Within DFT (r2SCAN), Ga4Pt3ScLa2 (P-4m2) is found to have a distance to the convex hull of 98 meV atom⁻¹, a cohesive energy E_c of 5.03 eV/atom, an electronic DOS g(E_F) of 0.60 per eV per atom, a Sommerfeld parameter γ from the bare DOS at E_F of 14.1 mJ/(mol K²), a ρ_calc of 9.67 g/cm^3 and a ΔH_f (incl. SOC) of -0.990 eV/atom. Within DFT (r2SCAN), Ir4Rh5Cr4 (I4/m) is found to have a distance to the convex hull of 43 meV atom⁻¹, a cohesive energy E_c of 5.51 eV/atom, an electronic DOS g(E_F) of 0.86 per eV per atom, a Sommerfeld parameter γ from the bare DOS at E_F of 26.4 mJ/(mol K²), a ρ_calc of 13.93 g/cm^3 and a ΔH_f (incl. SOC) of -0.162 eV/atom. Within r2SCAN+rVV10, Zr2Se2BrCl (Pmm2) is found to have a distance to the convex hull of 9 meV atom⁻¹, a cohesive energy E_c of 5.07 eV/atom, an electronic DOS g(E_F) of 0.42 per eV per atom, a Sommerfeld parameter γ from the bare DOS at E_F of 5.88 mJ/(mol K²) and a ρ_calc of 5.07 g/cm^3. Sr2Ca2Ga3 (C2/m) was studied in DFT (r2SCAN), where its distance to the convex hull equals 82 meV atom⁻¹, its cohesive energy E_c equals 2.71 eV/atom, its electronic DOS g(E_F) equals 0.59 per eV per atom, its Sommerfeld parameter γ from the bare DOS at E_F equals 9.73 mJ/(mol K²) and its ρ_calc equals 3.59 g/cm^3. Within DFT (r2SCAN), Ga2AsSb (R-3m) is found to have a lowest zone-center optical phonon frequency (negative if imaginary) of 72.59 1/cm, an α_V/3 (300 K) of 22.06 ×10⁻⁶ K⁻¹, an in-plane (⊥ c) coefficient of linear thermal expansion at 300 K of 17.62 ×10⁻⁶ K⁻¹, a linear thermal expansivity along c at 300 K of 30.94 ×10⁻⁶ K⁻¹, a Grüneisen parameter at 300 K of 2.407 and a heat capacity at 300 K under constant pressure of 103.44 J/(mol K). Cu3Hf2Sc3 (Immm) was studied in DFT (r2SCAN), where its distance to the convex hull equals 50 meV atom⁻¹, its cohesive energy E_c equals 4.71 eV/atom, its electronic DOS g(E_F) equals 0.91 per eV per atom, its Sommerfeld parameter γ from the bare DOS at E_F equals 17.04 mJ/(mol K²), its ρ_calc equals 7.68 g/cm^3 and its ΔH_f (incl. SOC) equals -0.154 eV/atom. Within DFT (r2SCAN), Sc12Co5Bi (Immm) is found to have a distance to the convex hull of 0.0 meV atom⁻¹, a cohesive energy E_c of 4.41 eV/atom, an electronic DOS g(E_F) of 0.61 per eV per atom, a Sommerfeld parameter γ from the bare DOS at E_F of 25.7 mJ/(mol K²), a ρ_calc of 4.89 g/cm^3 and a ΔH_f (incl. SOC) of -0.279 eV/atom. La6AgZn3 (P21/m) was studied in DFT (r2SCAN), where its distance to the convex hull equals 39 meV atom⁻¹, its cohesive energy E_c equals 3.31 eV/atom, its electronic DOS g(E_F) equals 0.95 per eV per atom, its Sommerfeld parameter γ from the bare DOS at E_F equals 22.4 mJ/(mol K²) and its ρ_calc equals 6.72 g/cm^3. Within r2SCAN+rVV10, a-(SiO2)0.525(HfO2)0.358(Y2O3)0.117 (remark: a learned potential made the glass) is found to have a S_vib(300 K) of 2.13 k_B per atom and a zero-point energy per atom of 83.8 meV atom⁻¹. Within r2SCAN+rVV10, Y3Au3Bi4 (I-43d) is found to have an isochoric heat capacity C_V at T = 50 K of 140 J/(mol K), an isochoric heat capacity C_V at T = 100 K of 211 J/(mol K), an isochoric heat capacity C_V at T = 200 K of 239 J/(mol K), an isochoric heat capacity C_V at T = 298 K of 244 J/(mol K), an isochoric heat capacity C_V at T = 600 K of 248 J/(mol K) and an isochoric heat capacity C_V at T = 1000 K of 249 J/(mol K). Within DFT (r2SCAN), copper(I) tetracyanoborate (CuBC4N4) (P-43m) is found to have a vibrational contribution to the entropy at 50 K of 24 J/(mol K), a vibrational contribution to the entropy at 100 K of 64 J/(mol K), a vibrational contribution to the entropy at 200 K of 138 J/(mol K), a vibrational contribution to the entropy at 298 K of 198 J/(mol K), a vibrational contribution to the entropy at 600 K of 327 J/(mol K) and a vibrational contribution to the entropy at 1000 K of 435 J/(mol K). Mn3NbTi2 (P4/mmm) was studied in PBEsol+DMFT, where its Sommerfeld coefficient γ equals 14.940 mJ/(mol K²). Y3CoPt (P21/c) was studied in DFT (r2SCAN), where its distance to the convex hull equals 116 meV atom⁻¹, its cohesive energy E_c equals 5.08 eV/atom, its electronic DOS g(E_F) equals 0.77 per eV per atom, its Sommerfeld parameter γ from the bare DOS at E_F equals 9.05 mJ/(mol K²), its ρ_calc equals 7.39 g/cm^3 and its ΔH_f (incl. SOC) equals -0.524 eV/atom. Within harmonic phonons (r2SCAN, with PBEsol+U's Born charges), Mn14CuSe14At (I-4) (element: At) is found to have a ratio of upper to lower edge energy of the lowest-energy phonon gap with the r2SCAN meta-GGA (taken as 1 if gapless) of 1.06, a zero-point energy (r2SCAN) of 26.9 meV atom⁻¹, a phonon entropy at 298 K calculated with r2SCAN of 1170 J/(mol K), a harmonic heat capacity C_V at 298 K (r2SCAN) of 711 J/(mol K), an average vibrational frequency of At (r2SCAN) of 62 1/cm and an astatine mean force constant ⟨F⟩ calculated with r2SCAN of 62 N/m. Ga2Mg5Sr (Immm) was studied in DFT (r2SCAN), where its distance to the convex hull equals 0.0 meV atom⁻¹, its cohesive energy E_c equals 2.25 eV/atom, its electronic DOS g(E_F) equals 0.38 per eV per atom, its Sommerfeld parameter γ from the bare DOS at E_F equals 7.04 mJ/(mol K²) and its ρ_calc equals 3.01 g/cm^3. Within DFT (r2SCAN), NiAgIn4 (P4/mmm) is found to have a distance to the convex hull of 9 meV atom⁻¹, a cohesive energy E_c of 2.97 eV/atom, an electronic DOS g(E_F) of 0.36 per eV per atom, a Sommerfeld parameter γ from the bare DOS at E_F of 5.04 mJ/(mol K²) and a ρ_calc of 8.01 g/cm^3. Au3CuLa2 (Fmmm) was studied in DFT (r2SCAN), where its distance to the convex hull equals 0.0 meV atom⁻¹, its cohesive energy E_c equals 4.42 eV/atom, its electronic DOS g(E_F) equals 0.66 per eV per atom, its Sommerfeld parameter γ from the bare DOS at E_F equals 9.30 mJ/(mol K²), its ρ_calc equals 10.99 g/cm^3 and its ΔH_f (incl. SOC) equals -0.773 eV/atom. cadmium diarsenide (CdAs2) (I4122) was studied in DFT-PBEsol, where its α_V/3 (300 K) equals 7.624 ×10⁻⁶ K⁻¹, its Grüneisen parameter at 300 K equals 0.625, its heat capacity at 300 K under constant pressure equals 71.70 J/(mol K) and its S at 298.15 K equals 119.37 J/(mol K). ZnRh5Ca2Si2 (P4/mbm) was studied in DFT (r2SCAN), where its distance to the convex hull equals 17 meV atom⁻¹, its cohesive energy E_c equals 4.99 eV/atom, its electronic DOS g(E_F) equals 0.35 per eV per atom, its Sommerfeld parameter γ from the bare DOS at E_F equals 8.2 mJ/(mol K²) and its ρ_calc equals 7.56 g/cm^3. Within r2SCAN+DMFT at 600 K with a fixed double counting, Pd3Ni2 (I4/mmm) is found to have a magnetic-ion contribution to the states at the poorer edge of the DMFT gap (0 if there is no gap or a wide band sets it) of 0.00 % and an electronic heat capacity coefficient by DMFT of 59.0 mJ/(mol K²). AgSnO5P (C2/c) was studied in DFT (r2SCAN), where its isochoric heat capacity C_V at T = 50 K equals 31.2 J/(mol K), its isochoric heat capacity C_V at T = 100 K equals 67.2 J/(mol K), its isochoric heat capacity C_V at T = 200 K equals 113.6 J/(mol K), its isochoric heat capacity C_V at T = 298 K equals 140.8 J/(mol K), its isochoric heat capacity C_V at T = 600 K equals 177.6 J/(mol K) and its isochoric heat capacity C_V at T = 1000 K equals 190.4 J/(mol K). Within DFT (r2SCAN), dipotassium ditelluride (Pbam) is found to have a lowest zone-center optical phonon frequency (negative if imaginary) of 28.15 1/cm, an α_V/3 (300 K) of 38.17 ×10⁻⁶ K⁻¹, a Grüneisen parameter at 300 K of 1.648, a heat capacity at 300 K under constant pressure of 3.116 k_B per atom and a S at 298.15 K of 5.875 k_B per atom. Within DFT (r2SCAN), AlGa6Mg2 (Amm2) is found to have a distance to the convex hull of 145 meV atom⁻¹, a cohesive energy E_c of 2.63 eV/atom, an electronic DOS g(E_F) of 0.32 per eV per atom, a Sommerfeld parameter γ from the bare DOS at E_F of 6.93 mJ/(mol K²) and a ρ_calc of 5.00 g/cm^3. Cu3Au8Al2 (C2/m) was studied in DFT (r2SCAN), where its distance to the convex hull equals 59 meV atom⁻¹, its cohesive energy E_c equals 3.68 eV/atom, its electronic DOS g(E_F) equals 0.33 per eV per atom, its Sommerfeld parameter γ from the bare DOS at E_F equals 10.1 mJ/(mol K²), its ρ_calc equals 13.9 g/cm^3 and its ΔH_f (incl. SOC) equals -0.133 eV/atom. Within PBEsol+DMFT, Ni2LaPC (Cmcm) (in the LaNi2PN lattice) is found to have a Sommerfeld coefficient γ of 10.000 mJ/(mol K²). When SiC (6-layer polytype, P63mc) is measured, the standard entropy is 16.5 J/(mol K) (298.15 K, evaluated compilation). Within DFT (r2SCAN), 4H-SiC (P63mc) is found to have a vibrational contribution to the entropy at 50 K of 0.2 J/(mol K), a vibrational contribution to the entropy at 100 K of 1.4 J/(mol K), a vibrational contribution to the entropy at 200 K of 7.8 J/(mol K), a vibrational contribution to the entropy at 298 K of 16.2 J/(mol K), a vibrational contribution to the entropy at 600 K of 40.4 J/(mol K) and a vibrational contribution to the entropy at 1000 K of 63.2 J/(mol K). Within DFT (r2SCAN), TiMnCoGe (F-43m) is found to have a vibrational contribution to the entropy at 50 K of 2.4 J/(mol K), a vibrational contribution to the entropy at 100 K of 18.8 J/(mol K), a vibrational contribution to the entropy at 200 K of 60.8 J/(mol K), a vibrational contribution to the entropy at 298 K of 94.4 J/(mol K), a vibrational contribution to the entropy at 600 K of 160.0 J/(mol K) and a vibrational contribution to the entropy at 1000 K of 210.0 J/(mol K). rock-salt manganese mononitride (MnN) (Fm-3m) was studied in r2SCAN, harmonic, where its ratio of upper to lower edge energy of the lowest-energy phonon gap with the r2SCAN meta-GGA (taken as 1 if gapless) equals 1, its zero-point energy (r2SCAN) equals 59.7 meV atom⁻¹, its phonon entropy at 298 K calculated with r2SCAN equals 37.2 J/(mol K) and its C_V per unit volume at 298 K (r²SCAN, harmonic) equals 3.65 MJ/(m³·K). Within r2SCAN+rVV10, Y5SbSe4 (Immm) is found to have a distance to the convex hull of 11 meV atom⁻¹, a cohesive energy E_c of 5.44 eV/atom, an electronic DOS g(E_F) of 0.47 per eV per atom, a Sommerfeld parameter γ from the bare DOS at E_F of 11.0 mJ/(mol K²), a ρ_calc of 5.90 g/cm^3 and a ΔH_f (incl. SOC) of -1.908 eV/atom. Within DFT (r2SCAN), InPtPdBa6 (P312) is found to have a distance to the convex hull of 63 meV atom⁻¹, a cohesive energy E_c of 3.19 eV/atom, an electronic DOS g(E_F) of 0.61 per eV per atom, a Sommerfeld parameter γ from the bare DOS at E_F of 12.87 mJ/(mol K²), a ρ_calc of 4.70 g/cm^3 and a ΔH_f (incl. SOC) of -0.464 eV/atom. Within DFT (r2SCAN), AlBiS2 (C2/c) is found to have an isochoric heat capacity C_V at T = 50 K of 26.8 J/(mol K), an isochoric heat capacity C_V at T = 100 K of 51.2 J/(mol K), an isochoric heat capacity C_V at T = 200 K of 79.6 J/(mol K), an isochoric heat capacity C_V at T = 298 K of 89.6 J/(mol K), an isochoric heat capacity C_V at T = 600 K of 97.2 J/(mol K) and an isochoric heat capacity C_V at T = 1000 K of 98.8 J/(mol K). Within PBEsol+DMFT, ZnNiIrNb (I-4m2) is found to have a Sommerfeld coefficient γ of 3.436 mJ/(mol K²).